| formula | conventional cell volume, experimental |
|---|---|
| Ba4NaB10BrO18F2 (P21/c, Z = 2, 296 K, diffraction) | 889.4 Å³, or 12.35 Å³ per atom |
| Cr3GeN (P-421m, 10 atoms per cell, diffraction) | 115.9 Å³, or 11.59 Å³ per atom |
| BN (zincblende, F-43m, Z = 4) | 47.36 Å³, or 5.92 Å³ per atom |
| C7H6BFO2 (P-1, 34 atoms per cell, 100 K, diffraction) | 334.8 Å³, or 9.85 Å³ per atom |
| Al4C3 (D7_1 type, R-3m, hexagonal axes, Z = 3) | 239.9 Å³, or 11.42 Å³ per atom |
| Ti2Cu (I4/mmm, Z = 2) | 93.4 Å³, or 15.57 Å³ per atom |
| ZnPH5C2N4O3 (P21/c, Z = 4, 298 K, diffraction) | 723.1 Å³, or 11.30 Å³ per atom |
| Nb3Cr3N (eta (filled Ti2Ni type), Fd-3m, Z = 16) | 1525 Å³, or 13.61 Å³ per atom |
| TiP2H4O9 (P21/c, Z = 4, diffraction) | 651.7 Å³, or 10.18 Å³ per atom |
| VPNO6 (Pbca, 72 atoms per cell, diffraction) | 1117 Å³, or 15.52 Å³ per atom |
| Sm7Rh3 (Th7Fe3 type, P63mc, Z = 2) | 530.6 Å³, or 26.53 Å³ per atom |
| CsGdZnTe3 (Cmcm, 24 atoms per cell, 153 K, diffraction) | 863.5 Å³, or 35.98 Å³ per atom |